LaV2Al20 (CeCr2Al20-type cubic, Fd-3m, 184 atoms per cell, powder, 300 K, X-ray diffraction) by measurement -> conventional cell volume 3126 Å³
Cr3B7IO13 (F-43c, Z = 8, diffraction) by measurement -> conventional cell volume 1822 Å³
RbEuS2 (R-3m, hexagonal axes, Z = 3) by measurement -> conventional cell volume 337.5 Å³
Ca5Ir3O12 (P-62m, 20 atoms per cell, powder XRD) by measurement -> conventional cell volume 245.9 Å³
Cu2FeSnS4 (stannite, I-42m, Z = 2) by measurement -> conventional cell volume 319.6 Å³
NiCO3 (R-3c, hexagonal axes, 30 atoms per cell, diffraction) by measurement -> conventional cell volume 271.4 Å³
LiNbO3 (R3c, hexagonal axes, 30 atoms per cell, diffraction) by measurement -> conventional cell volume 318.5 Å³
Nb6Tl2VCl18 (R-3, hexagonal axes, Z = 3, diffraction) by measurement -> conventional cell volume 1810 Å³
V3B2 (D5a, P4/mbm, Z = 2) by measurement -> conventional cell volume 100.9 Å³
K4CdCl6 (K4CdCl6 type, R-3c, hexagonal axes, Z = 6) by measurement -> conventional cell volume 1892 Å³
CsYbCl3 (Pm-3m, Z = 1) by measurement -> conventional cell volume 160.7 Å³
H2C2NO (Pbca, 48 atoms per cell, 130 K, diffraction) by measurement -> conventional cell volume 490.1 Å³